Formula & Space group & Case & experimental value & Theory & Remark & Result \\
\hline
Li$_7$Mn$_3$N$_6$ & #162 & - & - & DFT (r2SCAN) & the magnetic order is undecided & largest site-resolved magnetic moment 3.05 μ_B; saturation magnetisation μ_0M_s 0.00 T; magnitude of the spin polarisation of the Fermi-level density of states 0.0 %; energy by which FM order is favored over the best competing order -71 meV per magnetic atom \\
CdMn$_4$O$_5$ & #82 & - & - & r2SCAN+U & - & magnetic moment 0.00 μB per atom \\
Na2ZnCl4 & I-4 & - & - & r2SCAN+rVV10 & - & calculated E$_g$ (direct) 5.10 eV \\
Pt & Fm-3m & at 3 GPa & Pt (Fm-3m) at ambient pressure: volume = 15.08 Å³/atom (diffraction) & DFT-PBEsol & - & atomic volume 14.9 Å³ per atom \\
Sr3Sm2Zr4F28 & Cm & - & - & PBE0 & - & density ρ 3.20 g/cm^3; energy relative to competing phases 27 meV atom⁻¹ \\
antiperovskite La3AlN & Pm-3m & - & - & DFT (r2SCAN) & - & enthalpy of formation -0.92 eV/atom \\
BaNdO(BO$_3$) & #189 & - & - & DFT (r2SCAN) & without LO-TO splitting & maximum zone-center phonon frequency (no LO-TO splitting) 1351 cm^-1 \\
RbSnF3 & P31c & - & - & DFT (r2SCAN) & - & enthalpy of formation -2.62 eV/atom \\
Ru$_3$OsAl$_8$ & #71 & - & - & DFT-PBEsol & - & density ρ 7.160 g/cm^3; mean nearest-neighbor separation 2.584 Å; lattice constant a 4.428 Å; b lattice parameter 8.388 Å; unit cell dimension c 8.856 Å; average distance from Os to its 14 nearest neighbors 2.783 Å \\
NaBr·H$_2$O & #51 & - & - & r2SCAN+rVV10 & - & calculated E$_g$ (direct) 4.96 eV \\
delafossite CuAlO$_2$ & #166 & -3% equibiaxial strain in (0001) & - & DFT-PBEsol & - & calculated bandgap energy 1.92 eV \\
TeO$_2$ & #43 & - & TeO2 (P41212): volume = 14.66 Å³/atom (diffraction) & DFT (r2SCAN) & - & atomic volume 16.0 Å³ per atom \\
ScNiB$_4$ & #65 & - & ScNiB4 (Pbam): volume = 8.84 Å³/atom (diffraction) & DFT (r2SCAN) & - & atomic volume 8.7 Å³ per atom \\
Tb2Mg7Ru & P4/mmm & - & - & DFT-PBEsol & 4f moments left out & magnetic moment 0.00 μB per atom \\
La$_4$As$_3$ & #220 & element: H & - & DFT (r2SCAN) & - & average H binding energy at interstitial sites 0.67 eV/atom; volume expansion upon H insertion 3.0 %; inserted H per f.u. 1; energy above the convex hull of competing phases when fully loaded with hydrogen 90 meV atom⁻¹ \\
ordered ZnSn$_{0.5}$Si$_{0.5}$Sb$_2$ & #82 & - & - & r2SCAN with independent particles and r2SCAN's gap, where absorption reaches 1 per μm & - & absorption onset (α = 1 μm⁻¹) 0.77 eV \\
Ta$_2$BCl$_2$ & #164 & - & - & r2SCAN+rVV10 & - & enthalpy of formation -1.20 eV/atom \\
PbBiO2Cl & P4/mmm & - & - & r2SCAN+rVV10 & - & magnetic moment 0.00 μB per atom \\
V$_2$CP MAX phase & - & - & - & DFT-PBEsol & - & phonon-limited electrical resistivity at 300 K in the lowest-resistivity direction 15.56 uOhm cm; resistivity anisotropy ρ$_{max}$/ρ$_{min}$ 1.36; phonon contribution to the electrical resistivity at 77 K (Ziman formula) 1.04 uOhm cm; temperature coefficient of the phonon-limited resistivity at 300 K 0.457 % per K; electron mean free time in the Drude model at 300 K 14.7 fs; PBEsol plasma energy 4.20 eV \\
cubic NaCaF$_3$ & - & - & - & hybrid DFT (HSE06) & - & calculated minimum direct band gap 7.245 eV \\
LiZnNiF6 & Cmmm & - & - & r2SCAN+U & - & largest site-resolved magnetic moment 1.00 μ_B; saturation magnetisation μ_0M_s 0.00 T; energy by which FM order is favored over the best competing order -2.4 meV per magnetic atom \\
NdMnCuGe2 & P42/mmc & - & - & DFT (r2SCAN) & 4f moments left out & magnetic moment 0.74 μB per atom \\
K3TbF6 & R3 & - & - & hybrid DFT (HSE06) & 4f levels left out & calculated E$_g$ (direct) 8.53 eV \\
CuI & Cmme & - & CuI (F-43m): volume = 27.74 Å³/atom (diffraction) & r2SCAN+D4 & - & atomic volume 27.1 Å³ per atom \\
NaOH & #38 & - & NaOH (Cmcm): density = 2.03 g/cm³, cohesive energy = 999.75 kJ/mol (enthalpy of atomisation at 298 K) & r2SCAN+rVV10 & - & density ρ 2.37 g/cm^3; energy relative to competing phases 40 meV atom⁻¹; cohesive energy of the solid 3.54 eV/atom \\
LiNi$_3$Ti$_2$O$_9$ & #1 & - & - & r2SCAN+U & - & density ρ 4.90 g/cm^3; energy relative to competing phases 90 meV atom⁻¹ \\
La$_2$Se$_2$S & #164 & - & - & AM05 & - & calculated bandgap energy 1.76 eV \\
ZnRhIrO$_4$ & #74 & temperature: 300 & - & Boltzmann equation in PET-MAD, on a structure that the potential relaxed and DFT didn't & - & orientationally averaged κ$_{ph}$ at T = 300 K from the BTE with MLIP force constants 34.99 W/(m·K); MLIP-BTE lattice thermal conductivity κ$_L$ in the best-conducting direction at 300 K 36.62 W/(m·K); lowest principal lattice thermal conductivity (LTC) at 300 K from a phonon BTE calculation with a machine learning potential (MLP) 32.77 W/(m·K); anisotropy factor κ$_{lat}$(max)/κ$_{lat}$(min) at T = 300 K from the BTE with MLIP force constants 1.12; directionally averaged lattice thermal conductivity κ$_L$ of the isotopically pure crystal at 300 K from the phonon BTE with an ML potential 36.41 W/(m·K); average phonon broadening relative to mode frequency at 300 K from the BTE with a machine-learning force field 0.4 % \\
YTaN$_3$ & #55 & - & - & DFT (r2SCAN) & - & magnetic moment 0.00 μB per atom \\
Ba$_2$CuO$_2$Br & #166 & - & volume = 25.94 Å³/atom (diffraction) & r2SCAN+rVV10 & - & atomic volume 25.7 Å³ per atom \\
rhombohedral YOF & R-3m & - & - & DFT (LDA) & - & reciprocal of the direction-averaged inverse hole effective mass 2.646 mₑ \\
Cs$_2$MgI$_2$Br$_2$ & #139 & - & - & r2SCAN+rVV10 & - & calculated bandgap energy 3.81 eV \\